First-principles data

At the r²SCAN level, ScMnFeSi2 (space group I-4m2, No. 119) shows an elastic constant (C11) of 193 GPa, an elastic constant (C12) of 143 GPa, an elastic constant (C13) of 77.9 GPa, an elastic constant (C33) of 246 GPa, an elastic constant (C44) of 91.2 GPa and an elastic constant (C66) of 116 GPa.
According to r2SCAN with HSE06 band edges, a C_O center in silver tantalate (space group R-3c, No. 167) (remark: further charges may be stable) has a transition level above valence band (+4/-2) of 2.44 eV and a transition level below conduction band (+4/-2) of 0.93 eV.
At the r2SCAN shifted to the HSE06 gap level, Li2TlAgCl6 (space group R3) shows a refractive index at 589 nm (across c) of 2.15 and a refractive index at 589 nm (along c) of 2.18.
At the r²SCAN level, Cr5Ge3C (space group P63/mcm) shows a magnetisation of 0.89 T and a spin polarisation at Fermi level of 72 %.
As measured, LaScO3 (Pnma) has a refractive index of 2.15 (film, ellipsometry at 400 nm). At the r²SCAN level, orthorhombic lanthanum scandium oxide (space group Pnma, No. 62) shows an electronic permittivity of 4.63, an ionic permittivity of 25.4, a refractive index of 2.15, a birefringence of 0.041, a reflectance below the gap of 0.134 and an electronic polarisability of 8.71 Å³ per formula unit.
As measured, C (diamond, Fd-3m) has a formation enthalpy of 1.895 kJ/mol, or 0.01964 eV/atom (298 K). According to r2SCAN+D4, rhombohedral graphite (carbon) (space group R-3m, No. 166) has an energy of formation of 0.00 eV per atom.
At the r²SCAN level, HfZrMo3Cr (space group R3m, No. 160) shows a volume of 17.3 Å³ per atom.
According to LDA+U, CuAl2AsTe2 (space group I-4m2, No. 119) has a calculated band gap of 1.07 eV.